DFT (LDA) run on cubic YbP (space group Fm-3m, cubic) finished: incompressibility = 78 GPa [lab value: bulk modulus 104 GPa (295 K, synchrotron powder X-ray diffraction under pressure)]
DFT-r2SCAN run on LaRuPdSi2 (space group I-4m2) finished: incompressibility = 129 GPa
DFT-r2SCAN run on monoclinic Ti2TaNb8 (space group C2/m, monoclinic) finished: incompressibility = 161 GPa
DFT-r2SCAN run on rhombohedral AgZn2Al2 (space group R-3m, rhombohedral) finished: incompressibility = 97 GPa
DFT-r2SCAN run on monoclinic LiAg2F6 (space group C2/c, monoclinic) finished: incompressibility = 53 GPa
r2SCAN+rVV10 run on rhombohedral CsAsF6 (space group R-3, rhombohedral) finished: incompressibility = 20 GPa
r2SCAN+rVV10 run on Cu4HfTe4 (space group I-42m) finished: incompressibility = 60 GPa
r2SCAN+rVV10 run on Ge4TeSe3 (space group R3m) finished: incompressibility = 37 GPa [lab value: Ge4TeSe3 (alloy, P63mc): bulk modulus 20 GPa (synchrotron powder XRD in a diamond anvil cell)]
DFT-r2SCAN run on tetragonal Ba2Zn3As2O2 (space group I4/mmm, tetragonal) finished: incompressibility = 70 GPa
DFT-r2SCAN run on tetragonal VSbO4 (space group I4_1md, tetragonal) finished: incompressibility = 218 GPa
DFT-r2SCAN run on tetragonal Rb4CdV5O15Cl (space group P4, tetragonal) finished: incompressibility = 39 GPa
DFT-r2SCAN run on 4H-SiC (space group P63mc), at 5 GPa finished: incompressibility = 247 GPa [lab value: SiC (4H, P63mc) at ambient pressure: bulk modulus 220 GPa (300 K)]
rVV10 run on trigonal Sn2PtS2Se4 (space group P3m1, trigonal) finished: incompressibility = 42 GPa
DFT-PBEsol run on rhombohedral Li4BaAs2 (space group R-3m, rhombohedral) finished: incompressibility = 38 GPa
DFT-r2SCAN run on orthorhombic RuPtGaAl (space group Pmmm, orthorhombic) finished: incompressibility = 220 GPa
DFT-r2SCAN run on monoclinic RbC4O2N2H3S (space group C2/m, monoclinic) finished: incompressibility = 18 GPa
DFT-r2SCAN run on Rb5InPb8 (space group R-3m) finished: incompressibility = 15 GPa
r2SCAN+rVV10 run on orthorhombic Pd3Bi (space group Pmma, orthorhombic) finished: incompressibility = 147 GPa
DFT-r2SCAN run on Bi2ZnB2O7 (space group Pba2) finished: incompressibility = 103 GPa
DFT-PBEsol run on tetragonal TiCoPd2 (space group P4/mmm, tetragonal) finished: incompressibility = 209 GPa
DFT-r2SCAN run on Hf2TaAlB8 (space group P6/mmm) finished: incompressibility = 245 GPa
DFT-r2SCAN run on Li3Nb4O8 (space group P-3m1) finished: incompressibility = 110 GPa
DFT-r2SCAN run on tetragonal Ba2Ga3Al4Sn (space group P-4m2, tetragonal) finished: incompressibility = 53 GPa
DFT-r2SCAN run on Co3InGe2 (space group P6/mmm) finished: incompressibility = 134 GPa
r2SCAN+U run on rhombohedral CaFe2Ti2(PO4)6 (space group R3, rhombohedral) finished: incompressibility = 60 GPa
DFT-r2SCAN run on orthorhombic BaCu(CO3)F2 (space group Pbcm, orthorhombic) finished: incompressibility = 71 GPa
HSE03 run on cubic RhPdCuIn (space group F-43m, cubic) finished: incompressibility = 160 GPa
DFT-r2SCAN run on tetragonal MgFeRh14 (space group P4/mmm, tetragonal) finished: incompressibility = 248 GPa
PET-OMAD-S (machine-learned potential) run on tetragonal MoAgGa2 (space group P4/mmm, tetragonal) finished: incompressibility = 146 GPa
DFT-PBEsol run on In2GaAl2N5 (space group Cm) finished: incompressibility = 170 GPa
DFT-PBEsol run on trigonal Al6As5N (space group P31m, trigonal) finished: incompressibility = 84 GPa
DFT-r2SCAN run on hexagonal FeCo4Pt (space group P-6, hexagonal) finished: incompressibility = 204 GPa